DFT results

compound & symmetry & system & theory & remark & result & experiment \\
\hline
BiIrTe & P213 & - & PBE & - & volume 24.1 Å³/atom & - \\
BaSb8 (barium antimonide) & P4/mmm, #123 & - & r2SCAN+rVV10 & - & share of sunlight that a flat surface absorbs 18 %; plasmonic quality −ε1/ε2 at 633 nm 1.03; reflectance at 633 nm 80 %; transmittance of daylight through a film 10 nm thick 22 %; contrast of the reflectance between polarisations at 633 nm 37 points; ratio of the second-greatest to the greatest of the three principal plasma energies 1 & - \\
CsNaTiO3 (cesium sodium titanium oxide) & Cmcm, #63 & window: 120 400 & r2SCAN & - & strongest Raman line between 120 and 400 cm⁻¹ 276 cm⁻¹; scattering efficiency of the strongest Raman line between 120 and 400 cm⁻¹ 56.1 10⁻⁹ per cm and steradian; scattering efficiency of all the Raman lines between 120 and 400 cm⁻¹, longitudinal ones aside 192.9 10⁻⁹ per cm and steradian; share of the strongest Raman line between 120 and 400 cm⁻¹ in the spectrum's area 15 %; highest vibration at Γ, without the longitudinal shift 806 cm⁻¹ & - \\
Cs8Lu3Al5O16 (cesium lutetium aluminum oxide) & P2_1, #4 & - & r2SCAN & - & calculated least direct gap 4.43 eV & - \\
Fe3VO6 (iron vanadium oxide) & Cm, #8 & - & r2SCAN+U+rVV10 & - & density 4.76 g/cm³; energy above competing phases 60 meV/atom & - \\
rock-salt SiC & Fm-3m & - & PBEsol+D3 & without LO-TO splitting & top optical phonon 430 cm-1 & SiC (3C (zinc blende), F-43m): highest zone-centre phonon 797.5 cm⁻¹ (292 K, FTIR reflectance) \\
ZrCr2B6 & P6/mmm & no spin & r2SCAN & - & volume 8.3 Å³/atom & - \\
ordered CsInI0.5Br2.5 & I4, #79 & - & r2SCAN+rVV10 & - & density 4.46 g/cm³; energy above competing phases 26 meV/atom; cohesive energy 2.93 eV/atom & - \\
LaI3 & Cmcm & - & HSE06+D3 & - & calculated least direct gap 2.74 eV; calculated band gap with spin-orbit coupling 2.14 eV; density 5.89 g/cm³; energy above competing phases -201 meV/atom & band gap 3.3 eV, density 5.6 g/cm³ (orthorhombic, 298 K) \\
BaO & P4/nmm & - & HSE06 & - & calculated least direct gap 4.90 eV & BaO (NaCl type, Fm-3m): smallest direct gap 3.98 eV (single crystal, 2 K, direct gap at X point) \\
W-Ag compound W2Ag & P-3m1, #164 & - & r2SCAN & - & resistivity times mean free path, ρλ (in the basal plane) 9.319 10⁻¹⁶ Ω m²; resistivity times mean free path, ρλ (along c) 7.812 10⁻¹⁶ Ω m² & - \\
Ti2B2C & P6_3/mmc, #194 & - & r2SCAN & - & density 4.67 g/cm³; cohesive energy 6.92 eV/atom; states at Fermi level 0.108 per eV per atom & - \\
ordered Rb0.5Na0.5ZnP & P-3m1, #164 & gap: HSE06, wavelength: 589, thickness: 500 & r2SCAN with independent particles and HSE06's gap, where absorption reaches 1 per μm & - & photon energy at which absorption reaches 1 per μm 1.67 eV & - \\
Co-Au-Cu-Sn compound CoAuCu2Sn4 & P2/m, #10 & - & MACE-MPA-0 (machine-learned potential) & - & shear modulus (Hill average) 29.86 GPa; Young's modulus (Hill average) 79.47 GPa; Poisson's ratio (Hill average) 0.331; longitudinal speed of sound in a polycrystal 3.629 km/s; transverse speed of sound in a polycrystal 1.824 km/s; elastic Debye temperature 225.0 K & - \\
Sr-Au compound SrAu2 & P6/mmm, #191 & - & r2SCAN+rVV10 & - & width of the clear window above the lowest plasmon 0.00 eV; width of the hyperbolic range of photon energy 0.00 eV; chroma C* 11; lightness L* 75; redness a* -8; yellowness b* 8 & - \\
MoRe2Te4 (molybdenum rhenium telluride) & P-1, #2 & - & PBE & - & calculated band gap 0.62 eV & - \\
VWCl5 (vanadium tungsten chloride) & C2/m, #12 & - & r2SCAN+U+rVV10 & - & density 4.26 g/cm³; energy above competing phases 21 meV/atom & - \\
NaCrH4 (sodium chromium hydride) & P2_1, #4 & - & r2SCAN & - & energy of formation -0.11 eV/atom & - \\
KH & Fm-3m & - & LDA & - & transverse speed of sound in a polycrystal 2.791 km/s; elastic Debye temperature 337.7 K & - \\
Te5Se & C2, #5 & (100) face, 17.5 Å film & LDA & - & surface ionization energy 5.09 eV & - \\
Li3NbS4 & I-42m & - & HSE06 & - & calculated least direct gap 3.58 eV & - \\
Na2Zn(OH)4 & P2_1/c, #14 & - & r2SCAN, harmonic & - & ratio of the lowest phonon gap's upper edge to its lower (1 if there is no gap) by r2SCAN 1.11; top of the phonon spectrum by r2SCAN 3754 cm⁻¹; lowest optical phonon at Γ (negative if imaginary) by r2SCAN 76 cm⁻¹ & - \\
MnAl3O6 (manganese aluminum oxide) & P-1, #2 & - & PBE & - & largest atomic moment 3.19 μB; magnetisation 0.00 T; lead of parallel spins over the best other order -10 meV per magnetic atom & - \\
GdYH4 (gadolinium yttrium hydride) & P4/mmm, #123 & - & r2SCAN & - & shear modulus 55 GPa; Young's modulus 134 GPa & - \\